Computed values

* Tl2CuHgBr5 (space group Cmc21): r²SCAN+rVV10 calculated band gap 0.88 eV
* Ba4ZrTi3O12 (space group R-3m): hybrid DFT (HSE06) calculated band gap 3.64 eV
* CH3Cl3Sn (space group Pnma), pressurized to 2 GPa: DSH calculated band gap 6.62 eV
* BaLuP2O8 (space group P-3m1), +2% isotropic strain within the (0001) plane: hybrid DFT (HSE06) calculated band gap 0.00 eV
* La2PdPt (space group P2_1/m): DFT (r2SCAN) calculated band gap 0.00 eV
* PrY3S6 (space group P2_1/m): hybrid DFT (HSE06) (remark: 4f levels left out) calculated band gap 1.85 eV
* C16H12O2S (space group P-1): hybrid DFT (HSE06) calculated band gap 3.45 eV
* Na2LiBe2H7 (space group P-42_1m): hybrid DFT (HSE06) calculated band gap 5.94 eV
* SiB2O5 (space group R32): r²SCAN+rVV10 calculated band gap 6.51 eV
* SiCl3 (space group R-3): r²SCAN+D3(BJ) calculated band gap 5.50 eV
* SrRh2InSn (space group P4/nmm): DFT (r2SCAN) calculated band gap 0.00 eV
* Ba7Nb3O15 (space group P1): hybrid DFT (HSE06) calculated band gap 2.21 eV
* ThCr2Si2-type BaPd2As2, pressurized to 4.5 GPa: hybrid DFT (HSE06) calculated band gap 0.00 eV [lab value: BaPd2As2 (I4/mmm) at ambient pressure: band gap = 0 eV (a metal, no gap)]
* Fe2AuAl (space group I4/mmm): hybrid DFT (HSE06) calculated band gap 0.00 eV
* Lu3Co11B4 (space group P6/mmm): DFT (r2SCAN) calculated band gap 0.00 eV
* Ti3AsSe3(0001) surface (space group P6_3/m), film 8.8 angstroms in thickness: DFT (LDA) calculated band gap 0.00 eV
* Ba2NpO2N2 (space group I4/mmm): hybrid DFT (HSE06) calculated band gap 1.54 eV
* AuGaTe2 (space group P1): HSE06+D3(BJ) calculated band gap 0.00 eV
* Na2ScCl5 (space group Cmcm): hybrid DFT (HSE06) calculated band gap 5.09 eV
* Sr2InGeSe5 (space group Cmc2_1): hybrid DFT (HSE06) calculated band gap 0.00 eV
* C10H24N2O4 (space group C2/m): hybrid DFT (HSE06) calculated band gap 5.36 eV
* KLaSiO4 (space group Pnma): hybrid DFT (HSE06) calculated band gap 6.47 eV
* Hf2ON2 (space group Immm): hybrid DFT (HSE06) calculated band gap 1.91 eV
* SnSi4C (space group Imm2), pressurized to 8 GPa: hybrid DFT (HSE06) calculated band gap 0.00 eV
* Na2RuBr6 (space group R-3): revTPSS calculated band gap 0.00 eV
* YIrP (space group P-6m2): vdW-DF3-opt1 calculated band gap 0.00 eV
* SnS3 (space group P4/mmm): hybrid DFT (HSE06) calculated band gap 0.00 eV
* Ti2Ta3V3 (space group Immm): DFT (r2SCAN) calculated band gap 0.00 eV
* Ag2CdGeSeTe3 (space group Aem2), Cm order with 42% unlike pairs: CAM-B3LYP calculated band gap 2.92 eV
* C16H16N4O6S2 (space group P-1): r²SCAN+rVV10 calculated band gap 3.06 eV
* KNa11Rh6F36 (space group P321): hybrid DFT (HSE06) calculated band gap 2.21 eV
* Ti2RuB2(100) surface (space group P4/mbm), film 11.6 angstroms in thickness: r²SCAN+rVV10 calculated band gap 0.00 eV